Calculated properties

Formula	Symmetry	System	experiment	Theory	Result
InCr4NiSe8	F-43m	-	-	r²SCAN	lattice constant a 10.60 Å; density 5.647 g/cm³; mean distance to the nearest neighbour 2.502 Å; shortest distance from In to its first shell of neighbours 2.558 Å; longest distance from In to its first shell of neighbours 2.558 Å
Lu<sub>2</sub>SSe<sub>2</sub>	C2/m	Immm order	-	HSE06	lattice constant a 6.806 Å; lattice constant b 12.12 Å; lattice constant c 3.896 Å; density 6.808 g/cm³; mean distance to the nearest neighbour 2.743 Å
ScAgCd<sub>2</sub>	Fm-3m	-0.8% biaxial strain in the (111) plane	-	r²SCAN	lattice constant a 6.775 Å; density 8.066 g/cm³; mean distance to the nearest neighbour 2.924 Å; shortest distance from Cd to its first shell of neighbours 2.923 Å; longest distance from Cd to its first shell of neighbours 2.967 Å; strain normal to the (111) plane 0.466 %
AlB5N6	P3m1	at 2.5 GPa	-	r²SCAN	lattice constant a 2.638 Å; lattice constant c 13.12 Å; density 3.467 g/cm³; mean distance to the nearest neighbour 1.572 Å; shortest distance from B to its first shell of neighbours 1.526 Å; longest distance from B to its first shell of neighbours 1.614 Å
ordered Hg<sub>0.5</sub>Zn<sub>0.5</sub>Te	P1	-	-	HSE06	lattice constant a 4.478 Å; lattice constant b 7.360 Å; lattice constant c 11.88 Å
BaEu4Y4	I4/mmm	-	-	PBEsol	lattice constant a 10.97 Å; lattice constant c 5.186 Å; density 5.855 g/cm³; mean distance to the nearest neighbour 3.591 Å
SnGe<sub>2</sub>Sb<sub>2</sub>Te<sub>6</sub>	R3m	at 6 GPa	-	r²SCAN+rVV10	lattice constant a 4.128 Å; lattice constant c 60.42 Å; density 7.112 g/cm³; mean distance to the nearest neighbour 2.884 Å; shortest distance from Ge to its first shell of neighbours 2.756 Å; longest distance from Ge to its first shell of neighbours 2.757 Å
VTaCSe2	P3m1	-0.75% biaxial strain in the (11-20) plane	-	r²SCAN+D3(BJ)	lattice constant a 3.208 Å; lattice constant c 8.803 Å; density 8.465 g/cm³; mean distance to the nearest neighbour 2.300 Å; shortest distance from Se to its first shell of neighbours 2.493 Å; longest distance from Se to its first shell of neighbours 2.593 Å
SnGeSi<sub>4</sub>	P3m1	-	-	r²SCAN	lattice constant a 4.006 Å; lattice constant c 19.67 Å; density 3.689 g/cm³; mean distance to the nearest neighbour 2.401 Å
U2PdS4	Fdd2	-	a = 10.725, b = 13.148, c = 8.381 Å (diffraction, on the paper's own axes)	PBEsol	lattice constant a 10.38 Å; lattice constant b 13.04 Å; lattice constant c 8.041 Å
Ba<sub>2</sub>PbTe<sub>3</sub>	P-3m1	+2% biaxial strain in the (0001) plane	-	HSE06	lattice constant a 4.957 Å; lattice constant c 11.64 Å; density 5.795 g/cm³; mean distance to the nearest neighbour 3.433 Å; shortest distance from Te to its first shell of neighbours 3.357 Å; longest distance from Te to its first shell of neighbours 3.515 Å
W<sub>2</sub>Si	Fddd	Al<sub>Si</sub> center, 1 in 12	-	r²SCAN	lattice constant a 4.865 Å; lattice constant b 8.467 Å; lattice constant c 16.86 Å; mean distance from the doped site to its 10 nearest neighbours 2.546 Å; change in volume per atom 0.448 %
CeSi	Pnma	-	a = 8.301, b = 3.966, c = 5.965 Å (295 K, neutron powder diffraction, on the paper's own axes)	rev-vdW-DF2	lattice constant a 8.179 Å; lattice constant b 3.873 Å; lattice constant c 5.822 Å
C14 ZrAl<sub>2</sub>	-	-	a = 5.275, c = 8.736 Å (C14)	r²SCAN0	lattice constant a 5.276 Å; lattice constant c 8.689 Å
Rb<sub>2</sub>Cu<sub>2</sub>HfTe<sub>4</sub>	C2/m	As<sub>Te</sub> center (3-fold site), 8.33% As	-	r²SCAN	lattice constant a 15.68 Å; lattice constant b 4.163 Å; lattice constant c 8.579 Å; mean distance from the doped site to its 3 nearest neighbours 2.545 Å; change in volume per atom -1.382 %
Sr<sub>3</sub>Zn<sub>2</sub>Sn<sub>2</sub>	Immm	-1.5% biaxial strain in the (001) plane	-	r²SCAN	lattice constant a 4.532 Å; lattice constant b 4.814 Å; lattice constant c 19.50 Å; density 4.925 g/cm³; mean distance to the nearest neighbour 2.929 Å; shortest distance from Zn to its first shell of neighbours 2.474 Å
ordered Mg<sub>0.75</sub>Zn<sub>0.25</sub>O	C2/m	-	-	r²SCAN	lattice constant a 9.883 Å; lattice constant b 2.983 Å; lattice constant c 5.162 Å; density 4.483 g/cm³; mean distance to the nearest neighbour 2.099 Å; β of the conventional cell 100.1 °
C15 HfZn<sub>2</sub>	-	-	a = 7.32 Å (experimental value quoted from Drašner and Blažina)	r²SCAN0	lattice constant a 7.319 Å
Au<sub>3</sub>In<sub>2</sub>	Fddd	-	-	r²SCAN	lattice constant a 4.016 Å; lattice constant b 9.616 Å; lattice constant c 22.09 Å; density 12.78 g/cm³; mean distance to the nearest neighbour 2.789 Å
6H-Ba<sub>3</sub>SrTa<sub>2</sub>O<sub>9</sub>	-	N<sub>O</sub> center (5-fold site), 1 in 18	-	r²SCAN	lattice constant a 6.107 Å; lattice constant c 15.42 Å; mean distance from the doped site to its 2 nearest neighbours 2.182 Å; change in volume per atom 0.429 %
Na<sub>2</sub>Al<sub>2</sub>As<sub>3</sub>	P2<sub>1</sub>/c	-1.2% biaxial strain in the (010) plane	Na2Al2As3 (P21/c): a = 13.114, b = 6.71, c = 14.448 Å (diffraction structure determination, on the paper's own axes)	HSE06	lattice constant a 12.96 Å; lattice constant b 6.762 Å; lattice constant c 14.30 Å; density 3.441 g/cm³; mean distance to the nearest neighbour 2.594 Å; shortest distance from Al to its first shell of neighbours 2.448 Å
Sc3GaN4	I4/mmm	at 5 GPa	-	r²SCAN	lattice constant a 4.436 Å; lattice constant c 8.782 Å; density 5.008 g/cm³; mean distance to the nearest neighbour 2.187 Å; shortest distance from N to its first shell of neighbours 2.164 Å; longest distance from N to its first shell of neighbours 2.227 Å
Zr<sub>3</sub>Ni<sub>4</sub>Ge<sub>4</sub>	Immm	+2.4% biaxial strain in the (001) plane	-	r²SCAN	lattice constant a 4.012 Å; lattice constant b 6.656 Å; lattice constant c 12.76 Å; density 7.789 g/cm³; mean distance to the nearest neighbour 2.498 Å; shortest distance from Ge to its first shell of neighbours 2.383 Å
HfCrN	P4/nmm	-	-	r²SCAN	lattice constant a 3.103 Å; lattice constant c 7.367 Å; density 11.45 g/cm³; mean distance to the nearest neighbour 2.124 Å; shortest distance from Cr to its first shell of neighbours 2.085 Å; longest distance from Cr to its first shell of neighbours 2.085 Å